Simulation summary

- cubic TaMnCoAl (No. 216), at 3 GPa: r²SCAN0 calculated lowest direct bandgap 2.560 eV
- Mg2CuGaSe4 (I-4), at 6 GPa: AM05 calculated lowest direct bandgap 1.526 eV
- monoclinic Y4N2Te3 (010) (No. 12), 8.1 Å film: HSE06 hybrid DFT calculated lowest direct bandgap 1.985 eV
- monoclinic Mo3S2Se4 (No. 8), +2.25% biaxial strain in the (001) plane, other dimensions held: HSE06+D3(BJ) calculated lowest direct bandgap 1.860 eV
- Mg2ZnSSe2 (Cmc21): HSE12 calculated lowest direct bandgap 3.874 eV
- trigonal Li2InO2F (No. 164): TASK calculated lowest direct bandgap 4.659 eV
- alpha-MgSO4, at 7.5 GPa: mBJ calculated lowest direct bandgap 8.997 eV
- tetragonal CsRbGeCl4 (No. 107), -1% uniaxial strain along [110]: HSE06 hybrid DFT calculated lowest direct bandgap 2.281 eV, strain energy per atom 0.229 meV per atom, uniaxial normal stress (compression negative) -0.221 GPa
- rhombohedral Ag4CuBr5 (No. 160): r2SCAN meta-GGA calculated lowest direct bandgap 0.695 eV
- K2NiF4-type Ba2ZrO4, +4.5% shear strain between [001] and [100]: GLLB-SC calculated lowest direct bandgap 6.049 eV
- rhombohedral YGaSe3 (No. 160), on the lattice of YInSe3: HLE16 calculated lowest direct bandgap 0.474 eV
- cubic HgZn3Se4 (No. 215): DFT-LDA calculated lowest direct bandgap 0.335 eV
- tetragonal BaCaAg2Te2F2 (No. 99): r²SCANh calculated lowest direct bandgap 2.362 eV
- monoclinic Ti2S3Se (No. 12), on the lattice of Zr2S3Se: vdW-DF-C09 calculated lowest direct bandgap 0.494 eV
- trigonal MgZnO2 (No. 164), +1% uniaxial strain along [0001]: HSE06 hybrid DFT calculated lowest direct bandgap 3.661 eV [measured: MgZnO2 (alloy, P63mc): band gap = 4.5 eV (film)]
- hexagonal ScCl3 (No. 176): evGW0@r²SCAN calculated lowest direct bandgap 6.679 eV